Calculated properties

With DFT (r2SCAN), we obtain for wurtzite zinc sulfide in P63mc, #186 (input structure: wurtzite (B4)) (remark: without LO-TO splitting) an ω_max(Γ) of 339 cm^-1. Experiment gives ZnS (F-43m) a highest zone-centre phonon of 278 cm⁻¹ (at 16 K, by Raman scattering).
Calculations on monoclinic Rb6H5I in C2/m, #12 with r²SCAN+rVV10 yield a mean atomic volume of 31 Å³/atom.
Calculations on HgAlSI in P3m1 with vdW-DF3-opt2 yield an average electron effective mass of 0.23 mₑ.
With DFT (r2SCAN), we obtain for tetragonal Rh-Ta-Ga compound Rh2TaGa in I4/mmm, #139 an elastic constant C11 of 303 GPa, an elastic constant C12 of 224 GPa, an elastic constant C13 of 188 GPa, an elastic constant C33 of 384 GPa, an elastic constant C44 of 80.1 GPa and an elastic constant C66 of 177 GPa.
Calculations on rhombohedral sodium europium sulfide (NaEuS2) in R-3m, #166 with hybrid DFT (HSE06) yield a mean atomic volume of 24 Å³/atom.
Calculations on orthorhombic titanium tungsten germanide (TiWGe4) in F222, #22 with DFT (PBEsol) yield a ΔEf of -0.2 eV/atom.
With DFT (r2SCAN), we obtain for orthorhombic CsPaTeO6 in Imma, #74 an electronic band gap at the r2SCAN level without SOC of 2.81 eV.
Calculations on monoclinic strontium magnesium ruthenium oxide (Sr6MgRu2O12) in C2/m, #12 with r²SCAN shifted to the HSE06 gap yield a theoretical absorption onset energy minus bandgap of 0.06 eV, an optical absorption edge at 10 μm⁻¹ (direct transitions only) of 2.72 eV, an optical absorption coefficient for vertical transitions at a wavelength of 589 nm of 0.00 per μm and a photovoltaic efficiency limit of a 0.5 μm film from direct optical transitions of 9.6 %.
Calculations on InS in P-6m2 with r²SCAN+rVV10 and r²SCAN (remark: signs depend on the cell's orientation) yield a piezoelectric constant d22 of -0.2 pC/N.
Calculations on orthorhombic calcium zinc silicide (Ca2Zn3Si) in Fmmm, #69 with DFT (r2SCAN) yield a silicon electric field gradient (Vzz) of 1.56 ×10²¹ V/m² and an asymmetry parameter of the electric field gradient at Si of 0.05.
With MACE-MPA-0 (machine-learned potential), we obtain for monoclinic potassium actinium lanthanum oxide (K2AcLaO4) in P2/m, #10 (remark: without LO-TO splitting) an ω_max(Γ) of 420 cm^-1.
With DFT (r2SCAN), we obtain for triclinic CsPt(SO4)2 in P-1, #2 a mean atomic volume of 16 Å³/atom.
Calculations on Na4Y3VO8 in C2/m with r²SCAN+U yield a ΔEf of -2.9 eV/atom.
With r²SCAN+rVV10, we obtain for triclinic VPS4 in P-1, #2 a Neel temperature of 20 K, a magnetic ordering temperature in the mean-field approximation of 71 K, a Weiss temperature θW of 48 K, a spin-wave bandwidth of 40 meV, a maximum magnon velocity of 3.4 km/s and a slowest spin-wave velocity vsw of 0.29 km/s.
With DFT (r2SCAN), we obtain for orthorhombic CaPrO(BO3) in Pnma, #62 an effective hole mass along the crystallographic c axis of 1.0 mₑ, a hole eff. mass (a direction) of 2.1 mₑ and a mh* along b of 5.3 mₑ.
Calculations on orthorhombic InGa6As5Sb2 in Imm2, #44 with DFT (r2SCAN) (remark: without LO-TO splitting) yield an ω_max(Γ) of 266 cm^-1.
With DFT (LDA), we obtain for monoclinic ordered PbGe0.25Sn0.75 in Cm, #8 a frequency of the lowest Γ-point optical mode (negative values denote imaginary frequencies) of 21.34 cm^-1.
With DFT (r2SCAN), we obtain for rhombohedral Na3PO3Se in R3c, #161 a mean atomic volume of 16 Å³/atom.
Calculations on tetragonal Rb2PoCl6 in I4/m, #87 with DFT (LDA) yield a theoretical VBM–CBM gap of 2.8 eV.
Calculations on hexagonal close-packed titanium with revTPSS yield a longitudinal velocity of sound of 6.38 km/s, a transverse sound speed cT of 3.34 km/s and a Debye temp. of 433 K. As measured, it has a longitudinal speed of sound of 5.99 km/s (298 K), a transverse speed of sound of 3.12 km/s (commercially pure) and a Debye temperature of 420 K (compiled low-temperature limit).
Calculations on Mg6RhIr in Pmm2 with DFT (r2SCAN) yield a L* (CIELAB colour) of 82, a CIELAB a* (+ red, − green) of -2, a b* value of 6 and a chroma C* of 6.
Calculations on trigonal GeSiO4 in P3121, #152 with hybrid DFT (HSE06) yield an electronic part of the relative permittivity (εel) of 2.56, a refractive index of 1.60, a birefringence of 0.018, an optical reflectivity at photon energies below Eg of 0.053 and an optical polarizability of 6.39 Å³ per formula unit.
With r²SCAN+rVV10, we obtain for monoclinic potassium lead cerium sulfide (K2PbCeS4) in P2/m, #10 an electron effective mass along the b axis of 6.3 mₑ.
With r²SCAN shifted to the HSE06 gap, we obtain for monoclinic sodium tin sulfide (Na6Sn2S7) in C2/c, #15 a zero-frequency electronic refractive index of 2.04, an electronic part of the relative permittivity (εel) of 4.15, a n at 589 nm of 2.13, an optical anisotropy Δn in the long-wavelength limit of 0.056, a refractive-index anisotropy at 589 nm of 0.069 and a reciprocal dispersive power of 14.
Calculations on monoclinic Hf2TiCo2Pd2As4 in Pm, #6 with DFT (r2SCAN) yield a mean atomic volume of 16 Å³/atom.
With DFT (r2SCAN), we obtain for Y3Ag4Si4 in Immm an absorptive part of the interband relative permittivity at 0.5 eV of 45, an absorptive part of the interband relative permittivity at 0.75 eV of 36, an absorptive part of the interband relative permittivity at 1 eV of 29, an absorptive part of the interband relative permittivity at 1.25 eV of 25, an absorptive part of the interband relative permittivity at 1.5 eV of 17 and an absorptive part of the interband relative permittivity at 2 eV of 11.
Calculations on Ba2PtAuN in P4/mmm with r²SCAN+rVV10 yield an unscreened plasma energy of the conduction electrons of 4.06 eV, a lowest unscreened intraband plasma energy over electric-field directions of 3.55 eV, an energy of the lowest plasmon mode of 10.36 eV, a −Re(ε)/Im(ε) at a wavelength of 633 nm of 0.64 and a solar-weighted absorptance of an optically thick sample of 52 %.
With r²SCAN+rVV10, we obtain for monoclinic lead titanium oxide (Pb2Ti3O8) in C2/m, #12 an elastic constant C44 of 52.1 GPa, an elastic constant C55 of 52.5 GPa, an elastic constant C66 of 22.0 GPa, an elastic constant C15 of -7.0 GPa, an elastic constant C25 of -3.7 GPa and an elastic constant C35 of -29.5 GPa.
Calculations on monoclinic Sc-Pt-Ga compound Sc8PtGa2 in C2/m, #12 with DFT (r2SCAN) yield a ΔEf of -0.5 eV/atom.
Calculations on electrons in KCa4(BO3)3 in Ama2 with r²SCAN + spin-orbit coupling yield a S (600 K, doping 1e+18 cm⁻³) of -515 uV/K, a S (600 K, doping 1e+19 cm⁻³) of -319 uV/K, a S (600 K, doping 1e+20 cm⁻³) of -147 uV/K and a S (600 K, doping 1e+21 cm⁻³) of -64 uV/K.
With DFT (r2SCAN), we obtain for a Ca2N contact on ZnO(10-10) a specific interface energy γi of -4.28 J m-2.
With DFT (r2SCAN), we obtain for stillwellite-type strontium borophosphate a shear modulus of 60.0 GPa, a modulus of elasticity in tension of 149 GPa, a ν of 0.25, a calculated density of 3.75 g/cm^3, an inverse volume compressibility of 97.9 GPa and an AU of 0.28. Experimentally, it has a density of 3.77 g/cm³ (trigonal, experimental density).